Simulation summary

Within r2SCAN with HSE06 band edges, Sb on Ge's site in BaCu2GeS4 (P3121) is found to have a transition level ε(+1/0) measured from the VBM of 1.18 eV, a transition level ε(+1/0) measured down from the CBM of 1.21 eV, a transition level ε(0/−1) measured from the VBM of 1.52 eV and a transition level ε(0/−1) measured down from the CBM of 0.87 eV.
Within DFT (PBEsol), monoclinic ordered Mg0.75Hg0.25S0.25Se0.75 (Pm, no. 6) is found to have a k (193 nm) of 1.658.
Within DFT (r2SCAN), triclinic BeCd4SeS4 (P1, no. 1) is found to have an E_form of -0.8 eV per atom.
hexagonal Mg3IrIn3Ge2 (P-62m, no. 189) was studied in DFT (r2SCAN), where its Ir 5d PDOS at E_F (states/eV/Ir atom) equals 0.27, its In 5s PDOS at E_F (states/eV/In atom) equals 0.061, its In 5p PDOS at E_F (states/eV/In atom) equals 0.26, its Ge 4s PDOS at E_F (states/eV/Ge atom) equals 0.019 and its Ge 4p PDOS at E_F (states/eV/Ge atom) equals 0.64.
BeZnGe2As4 (I-42m) was studied in DFT (r2SCAN), where its mean atomic volume equals 21 Å3/atom.
trigonal YPd2AgGa2 (P-3m1, no. 164) was studied in optB88-vdW, where its E_form equals -0.6 eV per atom.
Within r2SCAN+rVV10, CuPt-ordered In0.5Ga0.5Sb (R3m, no. 160) is found to have a shear modulus of 26.9 GPa, a Young's modulus of 68.4 GPa, a transverse contraction ratio of 0.27, a ρ_calc of 5.63 g/cc, an incompressibility K of 49.5 GPa and a universal elastic anisotropy index of 0.50.
Within DFT (r2SCAN), SrCa3Si2 (Pmc21) is found to have a lattice vibrational free energy at 50 K of 29 meV atom⁻¹, a lattice vibrational free energy at 100 K of 26 meV atom⁻¹, a lattice vibrational free energy at 200 K of 6 meV atom⁻¹, a lattice vibrational free energy at 298 K of -24 meV atom⁻¹, a lattice vibrational free energy at 600 K of -161 meV atom⁻¹ and a lattice vibrational free energy at 1000 K of -401 meV atom⁻¹.
trigonal Rb2LaScS4 (P-3m1, no. 164) (on the lattice of Rb2YScS4) was studied in DFT (r2SCAN), where its frequency of the lowest Γ-point optical mode (negative values denote imaginary frequencies) equals 52.99 cm-1, its mean clamped-ion dielectric constant equals 4.913, its n_∞ (orientational average) equals 2.217 and its refractive index difference n_e − n_o equals -0.257.
Within GFN1-xTB (tight binding), trigonal NbMo3SSe7 (P3m1, no. 156) (remark: doubtful: it relaxed to a cell whose proportions differ from the given one's by over 8%) is found to have a DOS near E_F (about ±0.4 eV) of 0.264 states/eV per atom.
Within DFT (r2SCAN), triclinic BaCdAs2O7 (P-1, no. 2) (at 300 K) is found to have a median phonon MFP for thermal transport of 12 nm, a median heat-carrier speed of 2.0 km s⁻¹ and a κ-weighted median phonon relaxation time of 5.1 ps.
cubic aluminium nitride (F-43m, no. 216) was studied in hybrid DFT (HSE06), where its calculated E_g (direct) equals 5.55 eV and its calculated energy gap including spin-orbit interaction equals 4.54 eV. Experimentally, AlN (F-43m) has a band gap of 5.34 eV (zincblende). Experimentally, AlN (F-43m) has a smallest direct gap of 5.93 eV (film, spectroscopic ellipsometry).
Within r2SCAN+rVV10 with HSE06 band edges, an In_i center in triclinic In3AsSe6 (P-1, no. 2) (in the growth that favours it most) (remark: further charges may be stable) is found to have an E_f(q = +3, E_F = E_VBM) of -0.51 eV, an E_f(q = +2, E_F = E_VBM) of 0.63 eV and an E_f(q = +1, E_F = E_VBM) of 0.78 eV.
The (110) facet of scheelite-type barium tungsten oxide (I4_1/a, no. 88) (outermost layer O, subsurface O) was studied in DFT (r2SCAN), where its surface energy equals 0.6 J/m^2.
Within DFT (r2SCAN), tetragonal Zr3PdCu2 (P4/mmm, no. 123) is found to have a mean atoms-in-molecules (AIM) charge on Zr of 1.34 e, a mean atoms-in-molecules (AIM) charge on Pd of -1.52 e and a mean atoms-in-molecules (AIM) charge on Cu of -1.25 e.
Within hybrid DFT (HSE06), rutile SnO2 (P42/mnm) is found to have a unit-cell parameter a of 4.755 Å, a lattice parameter c of 3.188 Å, a ρ_calc of 6.942 g/cc, a mean nearest-neighbor separation of 2.059 Å, a shortest O nearest-neighbour distance of 2.059 Å and a first-shell O bond distance (max.) of 2.060 Å. In the lab, it shows a = 4.737, c = 3.185 Å (tetragonal) and a density of 7 g/cm³ (tetragonal).
tetragonal Ta2W2Co (I4/mmm, no. 139) was studied in DFT (r2SCAN) (remark: not the ground state), where its total magnetic moment per atom equals 0.4 μB/atom.
Within DFT (r2SCAN), the (20-1) facet of monoclinic CoGaO3 (C2/m, no. 12) (no spin) is found to have a surface energy of 1.0 J/m^2.
monoclinic Sr2GeSb2 (P2_1/c, no. 14) was studied in r2SCAN+rVV10, where its C44 equals 18.5 GPa, its C55 equals 22.3 GPa, its C66 equals 28.5 GPa, its C15 equals 0.4 GPa, its C25 equals -6.3 GPa and its C35 equals 8.4 GPa.
In4Ga4Se7Te (P3m1) was studied in PBEsol0, where its calculated E_gap equals 1.5 eV.
Within DFT (r2SCAN), monoclinic Sr2Au5Sn2 (C2/m, no. 12) is found to have a NN Au–Sn separation of 2.73 Å, a NN Au–Au separation of 2.74 Å and a NN Sr–Au separation of 3.22 Å.
Within r2SCAN+U, rhombohedral cobalt zirconium hexafluoride (R-3m, no. 166) is found to have a mean atomic volume of 17 Å3/atom. In experiments on CoZrF6 (R-3), the volume is 15.07 Å³/atom (diffraction).
rhombohedral BaCaMg17 (R3m, no. 160) was studied in DFT (r2SCAN), where its principal component of the electric field gradient at the barium site equals 0.00 ×10²¹ V/m², its principal component of the electric field gradient at the calcium site equals 0.05 ×10²¹ V/m², its (V_xx − V_yy)/V_zz at the Ca site equals 0.00, its unsigned quadrupole coupling constant (QCC) of Ca equals 0.051 MHz and its max. NQR freq. (Ca) equals 0.011 MHz.
Within DFT (r2SCAN), orthorhombic CuSc2O4 (P2_12_12_1, no. 19) is found to have a ρ_calc of 4.51 g/cc, an energy above the convex hull of competing phases of 116 meV atom⁻¹ and an atomisation energy per atom of 6.19 eV per atom.
Zn0.0625Mg0.9375S0.625Se0.125Te0.25/InP on InP(110) was studied in HSE06 with spin–orbit coupling, where its valence band offset E_v(Zn0.0625Mg0.9375S0.625Se0.125Te0.25) − E_v(InP) equals -0.766 eV, its calculated energy gap of Zn0.0625Mg0.9375S0.625Se0.125Te0.25 equals 2.97 eV and its calculated energy gap of InP equals 1.38 eV.
Within r2SCAN+rVV10, AgTcCl6 (C2/m) is found to have an E_form of -0.8 eV per atom.
Within DFT (r2SCAN), tetragonal Y5RuZn4 (P4/mmm, no. 123) is found to have a C11 of 119 GPa, a C12 of 53.5 GPa, a C13 of 53.0 GPa, a C33 of 99.2 GPa, a C44 of 44.8 GPa and a C66 of 44.3 GPa.
Within DFT (r2SCAN), Mg4Si (I4/m) is found to have a mean atomic volume of 20 Å3/atom.
Within r2SCAN+rVV10, triclinic C6H7ClN2O2 (P-1, no. 2) is found to have a mean atoms-in-molecules (AIM) charge on C of 0.57 e, a mean atoms-in-molecules (AIM) charge on H of 0.36 e, a mean atoms-in-molecules (AIM) charge on O of -1.23 e, a mean atoms-in-molecules (AIM) charge on N of -1.35 e and a mean atoms-in-molecules (AIM) charge on Cl of -0.75 e.
Within r2SCAN+rVV10, Cs2NaTl3Cl6 (C2/m) is found to have an energy offset between the first and second valence bands of 0.00 eV.
tetragonal bismuth oxytelluride (I4/mmm, no. 139) (+0.8% biaxial strain in the (001) plane) was studied in DFT (LDA), where its DOS near E_F (about ±0.2 eV) equals 0.068 states/eV per atom.
Within PET-OMat-S (machine-learned potential), CrNiP (Pnma) (remark: not the ground state) is found to have an E_form of -0.5 eV per atom.